Computed values

According to r²SCAN+U, Ni₂Ge₃O₈ (C2/m) has a Pugh ratio (K/G) of 2.11, a P-wave velocity VP of 6.90 km s⁻¹, a shear sound velocity of 3.72 km s⁻¹, an average sound velocity of 4.15 km s⁻¹, a Debye temp. of 570 K and a minimum lattice thermal conductivity κ_min of 1.7 W/(m K).
According to r²SCAN+SOC, Ba₂SnTe₂S₂ (P2₁/m) has a VB spin splitting of 0.00 meV, a linear-in-k valence-band spin-splitting parameter of 0.00 eV Å, a conduction-band spin splitting of 0.00 meV and a linear spin-splitting coefficient of the conduction band of 0.00 eV Å.
According to r²SCAN, an IrRhNi₂(100) slab (I4̄m2) (d_slab = 3.6 Å) has an electron work function of 5.2 eV.
At the r²SCAN level, GaTaSe₂ (P6̄m2) shows an unsigned quadrupole coupling constant (QCC) of Ta of 846 MHz, a highest pure quadrupole resonance frequency of tantalum of 181 MHz, an electric field gradient (EFG) Vzz at selenium nuclei of 2.40 ×10²¹ V/m² and an electric field gradient asymmetry η at the selenium nucleus of 0.00.
At the r²SCAN level, Sc₆Cu₅Ag (Cmmm) shows a lightness in the CIE L*a*b* color space of 68, an a* value of 8, a yellowness (b*) of 10 and a CIELAB chroma C* of 13.
At the r²SCAN level, Ba₆Pt₂S (R3̄) shows an imaginary part of the interband dielectric function at 3 eV of 4.2 and an imaginary part of the interband dielectric function at 5 eV of 3.6.
At the optB88-vdW level, perovskite cadmium titanate (Pnma) shows a calculated minimum vertical band gap of 2.217 eV. In experiments on it, the band gap is 2.8 eV (powder, diffuse reflectance).
At the HSE level, CsRbVF2Br4 (I-4m2) shows a largest atomic spin magnetic moment of 1.005 Bohr magnetons.